[r²SCAN] orthorhombic GdScO3: lattice parameter a = 5.769 Å, b = 7.961 Å, c-axis length = 5.499 Å [observed: a = 5.745, b = 7.931, c = 5.481 Å (orthorhombic perovskite, Pnma setting, powder X-ray diffraction, on the paper's own axes)]
[HSE06+D3] C4H4Cl2HgN2O (P21/c, #14), at 6 GPa: lattice parameter a = 9.690 Å, b = 3.970 Å, c-axis length = 15.88 Å, ρ = 3.997 g cm⁻³, average nearest-neighbor distance = 1.383 Å, minimum distance from C to its nearest neighbors = 1.074 Å